First-principles data

Task: estimate the r²SCAN+U result for AgVF5 [C2/c].
Answer: energy above hull 0.0 meV/atom and density 4.16 g/cm³

Q: What does HSE06 give for AlMnP [Pnma]?
A: The computed band gap is 0.00 eV.

Q: What does MS2 give for hexagonal CW?
A: The lattice constant a is 2.900 Å and the lattice constant c is 2.830 Å.
Experimentally, it has a = 2.91, c = 2.84 Å (hexagonal).

Task: estimate the r²SCAN+rVV10+SOC result for Mo<sub>2</sub>SSe<sub>5</sub>W [Cm].
Answer: volume 20.3 Å³ per atom

Task: estimate the HSE06 result for F incorporated on the O sublattice next to La incorporated on the Zr sublattice in monoclinic O<sub>2</sub>Zr [P2<sub>1</sub>/c] (remark: the host may rearrange around F_O–La_Zr(+2)).
Answer: transition level above valence band (+2/+1) 0.29 eV and transition level below conduction band (+2/+1) 4.91 eV

Task: estimate the r2SCAN result for Al<sub>5</sub>Ge<sub>5</sub>Mn<sub>2</sub> [Cmcm].
Answer: computed band gap 0.00 eV

Task: estimate the r²SCAN + spin-orbit coupling result for CoRuSc [Imma].
Answer: orbital moments (spins along a, Co) 0.066 μB and orbital moments (spins along b, Co) 0.072 μB

Q: What does r2SCAN give for Cu<sub>2</sub>NiPdSc<sub>4</sub> [R-3m]?
A: The electrons per atom (filled shells, Sc 3d) is 1.9, the band centre from the Fermi level (filled shells, Sc 3d) is -2.09 eV, the electrons per atom (filled shells, Ni 3d) is 8.9, the band centre from the Fermi level (filled shells, Ni 3d) is -2.03 eV, the electrons per atom (filled shells, Pd 4d) is 9.3 and the band centre from the Fermi level (filled shells, Pd 4d) is -3.77 eV.

Task: estimate the r2SCAN result for CaGaSn [P3m1].
Answer: mean Bader basin volume (Ca) 15.5 Å³, mean Bader basin volume (Ga) 26.9 Å³ and mean Bader basin volume (Sn) 35.9 Å³

Task: estimate the HSE06 + spin-orbit coupling result for n-type carriers in H<sub>4</sub>O<sub>4</sub>P<sub>2</sub>Sr [C2/c].
Answer: Seebeck coefficient at 900 K (doping 1e+18 per cm³) -768 μV/K, Seebeck coefficient at 900 K (doping 1e+19 per cm³) -569 μV/K, Seebeck coefficient at 900 K (doping 1e+20 per cm³) -372 μV/K and Seebeck coefficient at 900 K (doping 1e+21 per cm³) -179 μV/K

Q: What does PBEsol give for CaS<sub>2</sub> [C2/c]?
A: The lowest optical phonon at the zone centre (negative if imaginary) is 96.96 cm⁻¹.

Task: estimate the r2SCAN result for EuGe<sub>2</sub>Zn<sub>2</sub> [P4/nmm].
Answer: highest mode slope 6.0 cm-1/GPa, highest mode Gruneisen parameter 1.74, least Gruneisen parameter of modes from 50 cm-1 1.3 and bulk modulus 70 GPa

Task: estimate the r²SCAN+D3(BJ) result for a sheet of NbS2Br2 [C2/m] (1 layer).
Answer: cleavage energy 0.25 J/m²

Q: What does r2SCAN give for As<sub>4</sub>FeSi<sub>4</sub> [P1]?
A: The electronic permittivity is 16.1, the ionic permittivity is 3.08, the refractive index is 4.01, the birefringence is 0.231, the reflectance below the gap is 0.361 and the electronic polarisability is 32.2 Å³ per formula unit.

Task: estimate the r2SCAN result for P<sub>2</sub>S<sub>6</sub>Zr [P4<sub>2</sub>/m].
Answer: mean static permittivity 8.8, mean polar phonon 37 meV and mean phonon 34 meV

Task: estimate the r2SCAN result for AgP<sub>2</sub> [P2<sub>1</sub>/c] ((100) in-plane biaxial strain of -1%).
Answer: lowest optical phonon at the zone centre (negative if imaginary) 53.07 cm⁻¹, mean lattice thermal conductivity at 300 K 1.293 W/(m K) and mean lattice thermal conductivity at 300 K with a single isotope of each element 1.294 W/(m K)
Experiment gives unstrained AgP2 (P21/c) a thermal conductivity of 1.2 W/(m K) (polycrystal, 295 K, less the electrons' part, lattice part of the measured thermal conductivity).

Q: What does vdW-DF2 give for hexagonal close-packed Mg?
A: The volume is 23.1 Å³ per atom.
In experiments on Mg (P63/mmc), the volume is 23.24 Å³/atom (diffraction).

Q: What does r²SCAN with HSE06 band edges give for Ge incorporated on the Si sublattice in Pt<sub>2</sub>SiSnTi<sub>2</sub> [Pm] (1b lattice site, (x, y, z) = (0.62, 0.5, 0.37), growth limit where this defect forms most easily) (remark: Its formation energy is below zero at every Fermi level, so either the crystal takes up this defect in bulk, or a competing phase that would limit it isn't listed)?
A: The formation energy with Fermi level at valence band top (charge 0) is -0.12 eV.

Task: estimate the r2SCAN result for Zr12InAl3 [P4/mmm].
Answer: interband ε2 (3 eV) 15 and interband ε2 (5 eV) 5.4

Task: estimate the r2SCAN result for CsCd2 [Imma].
Answer: mean Bader charge (Cs) 0.63 e and mean Bader charge (Cd) -0.32 e

Q: What does r2SCAN give for Co<sub>2</sub>Eu<sub>2</sub>O<sub>2</sub>SSe [P3m1]?
A: The nearest neighbours (Co–O) is 1.87 Å, the nearest neighbours (Eu–O) is 2.34 Å, the nearest neighbours (Co–S) is 2.36 Å and the nearest neighbours (Co–Se) is 2.42 Å.

Q: What does PBEsol give for BeCd<sub>4</sub>S<sub>5</sub> [I-4] ((001) in-plane biaxial strain of +2.25%)?
A: The hole mass (harmonic mean over directions) is 0.346 m_e, the energy relative to the unstrained cell is 4.176 meV/atom and the mean in-plane stress, positive in tension is 1.391 GPa.

Q: What does r2SCAN give for the Si vacancy in alpha-quartz O<sub>2</sub>Si (remark: the host may rearrange around v_Si(-2))?
A: The metastable transition level above valence band (-1/-2) is 3.35 eV.

Task: estimate the r²SCAN + spin-orbit coupling result for YCoZn2 [Cmcm].
Answer: orbital moments (spins along a, Co) 0.063 μB

Q: What does r²SCAN+rVV10 give for C<sub>2</sub>H<sub>6</sub>O<sub>6</sub>Zn [P2<sub>1</sub>/c]?
A: The elastic constant (C44) is 16.8 GPa, the elastic constant (C55) is 15.5 GPa, the elastic constant (C66) is 17.1 GPa, the elastic constant (C15) is -7.7 GPa, the elastic constant (C25) is -2.8 GPa and the elastic constant (C35) is -0.7 GPa.

Q: What does PBEsol give for Ag10InSn [C2/m] (+1.5% biaxial strain in the (001) plane)?
A: The lowest optical phonon at the zone centre (negative if imaginary) is 42.54 cm⁻¹.

Task: estimate the LDA result for C<sub>10</sub>H<sub>10</sub>F<sub>2</sub>CdN<sub>6</sub>O<sub>2</sub> [P-1] (remark: doubtful).
Answer: electron effective mass 3.33 electron masses

Q: What does PBEsol give for V substituting for Cr in MgCoCrS4 [Imma] (1 in 4)?
A: The net spin moment of the cell is 11 μB and the largest spin moment on one atom is 2.697 μB.

Q: What does HSE06 give for Br<sub>6</sub>KMnNa<sub>2</sub> [P1]?
A: The computed band gap is 1.14 eV.

Task: estimate the r²SCAN+rVV10 result for TeF4 [P212121].
Answer: shear modulus 12.8 GPa, Young's modulus 31.7 GPa, Poisson ratio 0.24, density 4.78 g/cm³, hydrostatic bulk modulus 19.2 GPa and universal anisotropy index 1.1
Measurements on it find a density of 4.22 g/cm³ (orthorhombic, single crystal, pycnometry).

Q: What does r2SCAN give for the (310) surface of Ca2RhIrO6 [C2/m]?
A: The surface energy is 1.33 J/m².

Task: estimate the HSE06 result for Bi vacancy in α-Mg3Bi2 [P-3m1] (remark: further charges may be stable).
Answer: transition level above valence band (+1/0) 0.24 eV and transition level below conduction band (+1/0) 0.00 eV